Simulation summary

r2SCAN+SOC run on beta-CdUO4, hole-type charge carriers (remark: The holes are so heavy that they may hop rather than move in bands, which the calculation assumes) finished: S (600 K, doping 1e+18 cm⁻³) = 820 uV/K, S (600 K, doping 1e+19 cm⁻³) = 621 uV/K, S (600 K, doping 1e+20 cm⁻³) = 423 uV/K, S (600 K, doping 1e+21 cm⁻³) = 223 uV/K
r²SCAN run on cobalt molybdenum phosphide CoMoP2 (space group P63/mmc, hexagonal), neutral Mo on the P site (Mo_P), 32 atoms per supercell finished: average outward movement of the atoms coordinating the defect site = 0.132 Å, largest host-atom relaxation distance = 0.290 Å
r²SCAN run on intermetallic CrCo2Pt9 (space group P4/mmm, tetragonal) finished: V/N = 14.6 Å3/atom
r²SCAN run on Ti2MnCoPt2Ga2 (space group P-4m2) finished: computed bandgap = 0.00 eV
r²SCAN run on intermetallic Fe6Ga2Al (space group P-3m1, trigonal) finished: maximum atomic magnetic moment μ_max = 2.76 μB, magnetic polarization J = 1.56 T, absolute spin polarisation at the Fermi level = 36 %, energy gain of the FM state over the most stable alternative spin configuration = 40 meV per magnetic atom
revTPSS run on zincblende GaN (space group F-43m, cubic) (remark: without LO-TO splitting) finished: maximum zone-center phonon frequency (no LO-TO splitting) = 530 cm-1; vs expt.: highest zone-centre phonon = 552 cm⁻¹
PBEsol+DMFT at 600 K with a fixed double counting, paramagnetic run on intermetallic LaFe4Al8 (space group I4/mmm, tetragonal), double counting: fixed, kelvin: 600 finished: DMFT bandgap E_g in the PM phase = 0.0 eV, correlation-induced mass enhancement calculated with DMFT = 3.00, electronic specific heat coefficient γ per formula unit from dynamical mean-field theory = 128.4 mJ/(mol K²), long-time local moment from DMFT = 1.20 μB, equal-time local moment from DMFT = 2.03 μB
r²SCAN run on Lu4CoB13 (space group P4/mnc) finished: real part of the dielectric function at 633 nm = 0.71, Im(ε) at 633 nm = 13
r²SCAN run on intermetallic MnFe6Al5 (space group Cmmm, orthorhombic) finished: V/N = 12.6 Å3/atom
r2SCAN with HSE06 band edges run on gamma-Ca2SiO4 (space group Pnma, orthorhombic), Ca-site La (La_Ca), 4c site (0.22, 0.25, 0.49) (remark: further charges may be stable) finished: number of unpaired electrons in the +1 charge state = 0.00, number of unpaired electrons in the 0 charge state = 1
r2SCAN+rVV10 run on a-SrBAlSiOxNy (Sr:B:Al:Si = 31:28:23:18, O:N = 58:42) (remark: a learned potential made the glass) finished: longitudinal acoustic velocity = 5.80 km s⁻¹, transverse sound velocity v_t = 3.13 km s⁻¹
r2SCAN, intrinsic part, bands filled at 300 K run on hafnium gallium carbide Hf2GaC (space group P63/mmc, hexagonal) finished: SHC for spin along the spin-current direction (r2SCAN) = 219 ħ/e S/cm, spin Hall conductivity (r2SCAN) = -449 ħ/e S/cm